Crystal & Symmetry & System & Method & Result & lab value \\
\hline
Al$_5$CoRu$_5$Nb & No. 119 & - & r2SCAN & lattice parameter a 4.238 angstrom; lattice constant c 17.93 angstrom; density 8.168 g/cc; average nearest-neighbour interatomic distance 2.575 angstrom & - \\
ReKO$_4$ & No. 15 & point defect Cs$_\text{K}$, 1 of 4 replaced & r2SCAN & lattice parameter a 8.267 angstrom; cell parameter along the b axis 12.79 angstrom; lattice constant c 5.843 angstrom; average distance from the dopant site to its 8 nearest neighbors 2.995 angstrom; ΔV$_{atom}$/V$_{atom}$ 7.183 % & - \\
In3NPSb & Cm & - & PBEsol & lattice parameter a 6.954 angstrom; cell parameter along the b axis 4.036 angstrom; lattice constant c 10.43 angstrom; density 5.797 g/cc; average nearest-neighbour interatomic distance 2.403 angstrom; average nearest-neighbor distance around P (CN = 4) 2.511 angstrom & - \\
wolframite-type MgWO4 & P2/c & +1% biaxial strain in the (001) plane & HSE06 & lattice parameter a 4.736 angstrom; cell parameter along the b axis 5.741 angstrom; lattice constant c 4.896 angstrom; density 6.789 g/cc; average nearest-neighbour interatomic distance 1.874 angstrom; minimum distance from W to its nearest neighbors 1.791 angstrom & MgWO4 (P2/c): a = 4.689, b = 5.675, c = 4.929 Å (on the paper's own axes); unstrained MgWO4 (P2/c): density = 6.89 g/cm³ \\